Reported measurements

formula & method & unit-cell volume \\
\hline
Ba3Mn2O8 (rhombohedral (hexagonal setting), R-3m, hexagonal axes, Z = 3, powder, 300 K, hexagonal setting, diffraction) & experiment & 605.7 Å³, or 15.53 Å³ per atom \\
LiHS (Ama2, Z = 4, diffraction) & experiment & 190.8 Å³, or 15.90 Å³ per atom \\
Li (fcc A1, Fm-3m, 4 atoms per cell, cold-worked at 78 K) & experiment & 85.18 Å³, or 21.30 Å³ per atom \\
CoSe2 (pyrite, Pa-3, 12 atoms per cell) & experiment & 201.8 Å³, or 16.82 Å³ per atom \\
Co3S4 (Fd-3m, Z = 8, diffraction) & experiment & 834.8 Å³, or 14.91 Å³ per atom \\
CuBr (cF8, F-43m, 8 atoms per cell) & experiment & 185.2 Å³, or 23.15 Å³ per atom \\
Ho(OH)3 (P63/m, 14 atoms per cell) & experiment & 120.8 Å³, or 8.63 Å³ per atom \\
TiCr2 (γ2, hexagonal high-temperature form, P63/mmc, Z = 4, X-ray diffraction) & experiment & 167.7 Å³, or 13.98 Å³ per atom \\
Cu3As (domeykite (α), cubic, I-43d, 64 atoms per cell) & experiment & 884.7 Å³, or 13.82 Å³ per atom \\
Sr2PdO3 (Immm, Z = 2, diffraction) & experiment & 180.7 Å³, or 15.05 Å³ per atom \\
KCu3Te2 (C2/m, Z = 4, diffraction) & experiment & 567.9 Å³, or 23.66 Å³ per atom \\
V3Ge (Pm-3n, 8 atoms per cell, diffraction) & experiment & 108.9 Å³, or 13.61 Å³ per atom \\
MgTm2Se4 (Fd-3m, 56 atoms per cell, powder XRD) & experiment & 1511 Å³, or 26.98 Å³ per atom \\
CeB2Ir2C (I4/mmm, Z = 2) & experiment & 153.4 Å³, or 12.79 Å³ per atom \\
CsVI3 (P63/mmc, Z = 2, diffraction) & experiment & 387.2 Å³, or 38.72 Å³ per atom \\
BaSb2O6 (P-31m, Z = 1, 294 K, diffraction) & experiment & 140.3 Å³, or 15.59 Å³ per atom \\